Calculated properties

HSE06+SOC gives Ag2SiSe3 (space group Cmc21) an undoped electrical conductivity over relaxation time at 900 K of 0.00053 ×10¹⁸ per Ω m s.
BEEF-vdW gives TaW3 (space group Cmcm) a mean atomic volume of 16.6 A^3/atom.
r2SCAN meta-GGA predicts that BaPd2S4 (space group P21/m) has a calculated E_g (direct) of 1.29 eV.
r²SCAN+U predicts that SrNiRuO6 (space group C2) has a Curie point of 44 K, a mean-field estimate of the ordering temperature of 71 K, a Curie–Weiss temperature of 71 K, an energy width of the spin-wave spectrum of 31 meV, a magnon stiffness constant D of 47 meV Å² and an exchange stiffness parameter of 0.33 pJ/m.
optB88-vdW predicts that CaAg4Sb2 (space group R-3m) has a lowest zone-center optical phonon frequency (negative if imaginary) of 44.40 cm^-1.
Experiment gives unstrained CdS (P63mc) a static permittivity of 8.9 (300 K). DFT-LDA predicts that zinc blende CdS (+2.4% [111] uniaxial strain) (remark: doubtful) has a static dielectric constant ε_0 of 9.9.
r²SCAN+rVV10 gives Sc4PtAg2Ga (space group R-3m) a mean atomic volume of 18.8 A^3/atom.
r2SCAN meta-GGA predicts that FeNi12Rh5 (space group Cmmm) has a Fe 3d contribution to N(E_F) in states per eV per Fe atom of 0.40, a Ni 3d contribution to N(E_F) in states per eV per Ni atom of 0.83 and a Rh 4d contribution to N(E_F) in states per eV per Rh atom of 0.80.
a dielectric-dependent hybrid+SOC gives the Ba0.5Sr0.5ZrO3/Ba0.5Ca0.5HfO3 interface (substrate: Ba0.5Ca0.5HfO3(001)) an E_v(first layer) - E_v(second layer) of 0.012 eV, a calculated energy gap of the first layer of 5.555 eV and a calculated energy gap of the second layer of 6.051 eV.
r2SCAN meta-GGA predicts that Ti6NbIr5 (space group Immm) has an optical absorption per unit volume of a small spherical particle in water between 400 and 700 nm of 11 μm²/μm³ and an optical absorption per unit volume of a small spherical particle in water between 700 and 1350 nm of 3.2 μm²/μm³.
r2SCAN meta-GGA predicts that Ti2Sn3O10 (space group Cmm2) (T/K = 600) has a frequency at which the normalised accumulated lattice thermal conductivity for 100 nm crystallites reaches 50% of 108 cm^-1 and a frequency at which the normalised accumulated lattice thermal conductivity for 100 nm crystallites reaches 90% of 284 cm^-1.
r²SCAN with HSE06 band edges gives C(N) in Li5La5Si4N12 (space group P-4b2) (4g site at (0.21, 0.71, 0)) an acceptor ionization energy (0/1−) of 1.53 eV and a charge-state transition level (0/1−) under the CBM of 2.01 eV.
r²SCAN+rVV10 predicts that P42/n Hf3Ge(100) deposited on Pm-3m TbMg(100) has a work of separation of 2.86 J/m², a d_min (film–substrate) of 2.98 Å and a contact potential difference V_CPD of 0.709 eV.
r²SCAN+rVV10 shifted to the HSE06 gap predicts that NaReO2F4 (space group P-421m) has a direct absorption onset at α = 1 μm⁻¹ of 5.05 eV, a calculated absorption onset relative to the band gap of 0.00 eV, a direct absorption onset at α = 10 μm⁻¹ of 5.94 eV, a coefficient of direct absorption for 589 nm light of 0.00 per μm and an ideal solar cell efficiency for a 0.5 μm thick absorber with direct absorption only of 0.0 %.
r2SCAN meta-GGA gives RbZn2F6 (space group P-31m) a width of the hyperbolic region of 0.34 eV and an interband ε_2 averaged over 800–2500 nm of 1.6.
SevenNet-0 (machine-learned potential) predicts that ordered Hf1.5Zr0.5N (space group Amm2) (lattice fixed to that of ZrTi3N2) (remark: without LO-TO splitting) has a maximum zone-center phonon frequency (no LO-TO splitting) of 700 cm^-1.
r²SCAN+rVV10 predicts that Zn2Sn2Sb3As (space group C2) has a 11 component of the elastic stiffness tensor in Voigt notation of 90.8 GPa, a 12 component of the elastic stiffness tensor in Voigt notation of 39.9 GPa, a 13 component of the elastic stiffness tensor in Voigt notation of 28.8 GPa, a 22 component of the elastic stiffness tensor in Voigt notation of 78.5 GPa, a 23 component of the elastic stiffness tensor in Voigt notation of 41.0 GPa and a 33 component of the elastic stiffness tensor in Voigt notation of 89.7 GPa.
HSE06 hybrid DFT gives Ni dopant on the interfacial Ti site of the TiSi(111)/Si(001) contact (1.12×10¹⁴ cm⁻²) (remark: another sort of site lies lower; an idealized interface; the same calculation in r2SCAN failed its lab check) a site energy w.r.t. the main interface site (substitutional, 1st Si atomic layer) of -0.66 eV, an energy at the Ti site in the second atomic layer of TiSi relative to the main interface site of 0.00 eV and an E_rel (Ti site, TiSi interior, main interface site = 0) of 1.01 eV.
r²SCAN+rVV10 gives CuAu-I ordered In0.5Ga0.5As (T/K = 300) a cubic anharmonicity of the forces at classical thermal amplitudes as a percentage of the harmonic term of 17, a % of heat-carrying phonon scattering from 4ph processes of 12 and a 100 × κ_C/(κ_P + κ_C) of 0.00.
revTPSS predicts that Ba2HfGeO6 (space group P4/mmm) has a median energy of optical excitations of 8.993 eV.
r²SCAN with HSE06 band edges predicts that V(Sn) in Cu2CdSnSe2S2 (space group Fmm2) has a photoluminescence linewidth at 300 K for recombination of a conduction-band electron with the defect in charge state +2 of 0.29 eV.
r2SCAN meta-GGA predicts that Ag4In (space group Fdd2) has a plasma energy ħω_p of 6.54 eV, a Fermi-surface rms average of v_F of 11.2 ×10⁵ m/s, a ρλ of 13.4 ×10⁻¹⁶ Ω m², a minimum plasma energy ħω_p of 6.53 eV, a Drude plasma energy (maximum over directions) of 6.55 eV and a ρλ product along the best axis of 13.1 ×10⁻¹⁶ Ω m².
r2SCAN meta-GGA gives Sc6AgAl3 (space group P21/m) a mean atomic volume of 20.6 A^3/atom.
r²SCAN with HSE06 band edges predicts that interstitial Cu in KH (space group Fm-3m) (in the growth that favours it most) has a ΔH_f (E_F = E_VBM + E_g/2) of 0.74 eV.
r²SCAN+D3(BJ) predicts that TaRe3S5Te3 (space group Pm) has a first-shell ⟨d⟩ at the Re site of 2.401 Å.
SevenNet-0 (machine-learned potential) predicts that V(Cu)^× in CeCu2Si2 (space group I4/mmm) (25 atoms per supercell, pure elements as reference) has a formation energy E_f of 1.01 eV.
r2SCAN meta-GGA gives RbBi(SeO4)2 (space group R-3) a m_e* in the ab plane of 0.57 m₀ and an electron effective mass along c of 1.0 m₀.
SevenNet-l3i5 (machine-learned potential) predicts that Mn2P (space group P4/nmm) (remark: not the ground state) has a Hill shear modulus of 67.22 GPa, an isotropic Young's modulus in the Voigt–Reuss–Hill (VRH) scheme of 179.2 GPa, a C11 of 250.6 GPa, a C12 of 178.3 GPa, a C13 of 125.5 GPa and a C33 of 257.6 GPa.
Experiment gives BN (F-43m) a band gap of 6.22 eV (zincblende). HSE06 hybrid DFT gives BN (space group F-43m) a calculated bandgap energy of 5.95 eV.
r2SCAN meta-GGA gives Mg5Pd4Pt (space group P4/mmm) an interband ε_2 at 3 eV of 7.2 and an interband ε_2 at 5 eV of 4.2.
r2SCAN meta-GGA predicts that Mo5Ge3C (space group P63/mcm) has a DOS at the Fermi level of 0.65 per eV per atom.
In the lab, Bi2Ti2O7 (Fd-3m) shows a band gap of 2.8 eV (pyrochlore, approximate). HSE06 with spin-orbit coupling predicts that Bi2Ti2O7 (space group Fd-3m) has a calculated bandgap energy of 3.38 eV.